Calculated properties

Task: estimate the DFT (LDA) result for Hf3TiPd2 in P4mm (under biaxial strain of -0.8% in the (001) plane).
Answer: volume 17 Å³ per atom

Q: What does DFT (PBEsol) give for BaSe2S in P-421m (under uniaxial strain of -1% in the [100] direction)?
A: The volume is 26 Å³ per atom.

Q: What does DFT (PBEsol) give for CsNaCd2Sb2 in P-3m1 (under uniaxial strain of +3% in the [1-100] direction)?
A: The volume is 32 Å³ per atom.

Q: What does DFT (r2SCAN) give for Sc3ZnC4 in Immm?
A: The volume is 12 Å³ per atom.

Task: estimate the DFT (PBEsol) result for CoNiAl6 in R3m.
Answer: volume 14 Å³ per atom

Task: estimate the PET-MAD-S 1.6 (machine-learned potential) result for Pt4ZnAl3 in I4/mmm.
Answer: volume 14 Å³ per atom

Q: What does rVV10 give for C2Br6Zn in P21/c (at a pressure of 2 GPa)?
A: The volume is 25 Å³ per atom.

Q: What does r2SCAN+rVV10 give for C4H6BCrF5N2 in C2/c?
A: The volume is 11 Å³ per atom.
In experiments on C4H6BCrF5N2 (C2/c), the volume is 12.16 Å³/atom (300 K, diffraction).

Task: estimate the DFT (r2SCAN) result for Cs2Rb4O in I4/mmm.
Answer: volume 76 Å³ per atom

Task: estimate the rVV10 result for ZrSe5 in Cmcm.
Answer: volume 27 Å³ per atom

Task: estimate the DFT (r2SCAN) result for Ca2PtGa7 in P-4m2.
Answer: volume 19 Å³ per atom

Task: estimate the PET-OMat-S (machine-learned potential) result for ScAlO3 in R3c.
Answer: volume 10 Å³ per atom
Experimentally, ScAlO3 (Pnma) has a volume of 9.30 Å³/atom (293 K, diffraction).

Q: What does r2SCAN+rVV10 give for alpha-BiBr in C2/m?
A: The volume is 35 Å³ per atom.
Experiment gives it a volume of 33.90 Å³/atom (diffraction).

Task: estimate the SevenNet-0 (machine-learned potential) result for La2Y3LuO9 in P3m1 (under uniaxial strain of -1.2% in the [0001] direction).
Answer: volume 14 Å³ per atom

Q: What does DFT (PBEsol) give for TaRuFe4 in F-43m?
A: The volume is 12 Å³ per atom.

Q: What does r2SCAN+rVV10 give for Sr3Ce2PuAs6 in C2/m?
A: The volume is 28 Å³ per atom.